Simulation summary

formula & symmetry & measured & method & lattice constant a [Å] & lattice constant c [Å] & density [g/cm³] & mean distance to the nearest neighbour [Å] & mean distance from Mg to its 4 nearest neighbours [Å] \\
\hline
NaMgAs & P4/nmm, no. 129 & a = 4.422 Å & PBEsol & 4.376 & 7.127 & 2.974 & 2.777 & 2.684 \\